Computed values

When Rb2SrNb2O7 [Fmm2] is calculated with r2SCAN meta-GGA, the formation energy is -2.86 eV atom⁻¹.

When delafossite CuAlO2 [R-3m] is calculated with HSE06 hybrid DFT, the formation energy is -2.19 eV atom⁻¹.

We ran r2SCAN meta-GGA on Nb5VCN5 [P3m1] and found that its formation energy is -1.13 eV atom⁻¹.

We ran r2SCAN meta-GGA on Ga1 W1 [C2/m, no. 12] and found that its formation energy is 0.03 eV atom⁻¹.

When Au6 Ge1 In1 [I4/mmm, no. 139] is calculated with BEEF-vdW, the formation energy is -0.01 eV atom⁻¹.

When Ca3 Cu1 Ni1 [P2₁/m, no. 11] is calculated with r2SCAN meta-GGA, the formation energy is -0.04 eV atom⁻¹.

We ran r2SCAN meta-GGA on B2 Li4 O6 Yb1 [Pnnm, no. 58] and found that its formation energy is -2.59 eV atom⁻¹.

We ran DFT-LDA on Au4 Sc1 Y3 [P4/mmm, no. 123] (remark: doubtful: it includes the strain energy of another functional's geometry) and found that its formation energy is -0.85 eV atom⁻¹.

When Ga2 P2 Sr1 [P6₃/mmc, no. 194] is calculated with optPBE-vdW, the formation energy is -0.71 eV atom⁻¹.

We ran r2SCAN+rVV10 on Ba1 Sb2 Zn1 [I4/mmm, no. 139] and found that its formation energy is -0.75 eV atom⁻¹.

We ran r2SCAN+rVV10 on Na2N2O3 [P-1] and found that its formation energy is -0.88 eV atom⁻¹.

When Ti3Cu2Ga4 [C2/m] is calculated with r2SCAN meta-GGA, the formation energy is -0.41 eV atom⁻¹.

When Ag2 Ba1 Ga1 [R3̄m, no. 166] is calculated with DFT (PBEsol), the formation energy is -0.26 eV atom⁻¹.

When orthorhombic inverse perovskite Sr₃SiO is calculated with DFT (PBEsol), the formation energy is -1.38 eV atom⁻¹.

We ran HSE06 hybrid DFT on MgCd3Se2Te2 [P3m1] and found that its formation energy is -0.77 eV atom⁻¹.

When Y3Fe7Co2 [R-3m] is calculated with r2SCAN meta-GGA, the formation energy is -0.04 eV atom⁻¹.

We ran r2SCAN+rVV10 on Bi3 Hf4 S1 [Pmmn, no. 59] and found that its formation energy is -0.57 eV atom⁻¹.

When Ag1 Ga2 P1 Se2 [I4̄m2, no. 119] is calculated with r2SCAN+rVV10, the formation energy is -0.49 eV atom⁻¹.

When La1 Mg1 Si1 [I4/mmm, no. 139] is calculated with r2SCAN+rVV10, the formation energy is -0.58 eV atom⁻¹.

When Cd1 Hg4 Mg2 S7 [R3m, no. 160] is calculated with optB88-vdW (remark: doubtful: it includes the strain energy of another functional's geometry), the formation energy is -0.67 eV atom⁻¹.

Measurements on Zr2Ni (I4/mcm) find a formation enthalpy of -112 kJ/mol, or -0.386 eV/atom (powder, calorimetry). When CuAl2-type Zr₂Ni is calculated with MACE-MPA-0 (a learned potential that was trained on PBE), at its own relaxed structure and not DFT's, the formation energy is -0.33 eV atom⁻¹.

We ran PET-OMat-S (machine-learned potential) on KZC [I4/mmm, no. 139] and found that its formation energy is -1.74 eV atom⁻¹.

We ran mBEEF on Fe1 Hf1 Zn4 [F4̄3m, no. 216] and found that its formation energy is -0.04 eV atom⁻¹.

When Ba1 Sn5 [P6/mmm, no. 191] is calculated with PBE0, the formation energy is -0.26 eV atom⁻¹.

We ran r2SCAN meta-GGA on Ba2NiZn6 [P-3m1] and found that its formation energy is -0.10 eV atom⁻¹.

We ran r2SCAN meta-GGA on In1 Sc1 [P4/mmm, no. 123] and found that its formation energy is -0.56 eV atom⁻¹.

We ran r2SCAN meta-GGA on Bi1 In2 Pt3 [Cmcm, no. 63] and found that its formation energy is -0.51 eV atom⁻¹.

When Nb6 O11 V4 [P3̄m1, no. 164] is calculated with r2SCAN+U, the formation energy is -2.29 eV atom⁻¹.

In experiments on CuGaSe2 (I-42d), the formation enthalpy is -316.6 kJ/mol. We ran r2SCAN0 on chalcopyrite CGSe and found that its formation energy is -0.71 eV atom⁻¹.

When Co5 In1 Se8 [C2/m, no. 12] is calculated with r2SCAN meta-GGA, the formation energy is -0.30 eV atom⁻¹.

We ran vdW-DF3-opt1 on Be1 Cd1 Pb1 S4 Zn1 [I4̄, no. 82] and found that its formation energy is -0.76 eV atom⁻¹.

We ran DFT (PBEsol) on Cs1 F1 I1 [I4/mmm, no. 139] and found that its formation energy is -1.90 eV atom⁻¹.